At the r²SCAN level, cubic Mn₃AlC (space group No. 221) shows a largest atomic moment of 2.96 μB, a magnetisation of 0.00 T, a size of the spin polarisation at Fermi level of 0.0 % and a lead of parallel spins over the best other order of -16 meV per magnetic atom. In the lab, it shows an ordered moment of 1.25 μB (perovskite type, for Mn) and a saturation moment per atom of 0.75 μB (cubic perovskite).
According to r²SCAN, RbMgMnSb2 (space group I-4m2) has a largest atomic moment of 4.22 μB, a magnetisation of 0.30 T, a size of the spin polarisation at Fermi level of 100 % and a lead of parallel spins over the best other order of 46 meV per magnetic atom.
At the r2SCAN+U level, monoclinic Sr₂CoWO₆ (space group No. 14) shows a largest atomic moment of 2.62 μB, a magnetisation of 0.00 T and a lead of parallel spins over the best other order of -8 meV per magnetic atom. Experimentally, it has an ordered moment of 2.35 μB (powder, for Co, 4 K, neutron diffraction).
According to PBE, B2 ZrCu has a largest atomic moment of 0.20 μB, a magnetisation of 0.13 T, a size of the spin polarisation at Fermi level of 8 % and a lead of parallel spins over the best other order of 2 meV per magnetic atom.
At the r2SCAN+rVV10 level, orthorhombic KFeSb₂ (space group No. 51) shows a largest atomic moment of 3.10 μB, a magnetisation of 0.00 T, a size of the spin polarisation at Fermi level of 0.0 % and a lead of parallel spins over the best other order of -221 meV per magnetic atom.
According to r²SCAN, rhombohedral LaNi₃ (space group No. 166) has a largest atomic moment of 0.19 μB, a magnetisation of 0.06 T, a size of the spin polarisation at Fermi level of 53 % and a lead of parallel spins over the best other order of 0.0 meV per magnetic atom.
According to PBE, Sr5Gd2Se4S4 (space group Cmmm) has a largest atomic moment of 6.90 μB, a magnetisation of 0.00 T and a lead of parallel spins over the best other order of -2 meV per magnetic atom.
At the r2SCAN+rVV10 level, monoclinic Tl₂FeGaSe₄ (space group No. 8) shows a largest atomic moment of 3.60 μB, a magnetisation of 0.00 T and a lead of parallel spins over the best other order of -40.9 meV per magnetic atom.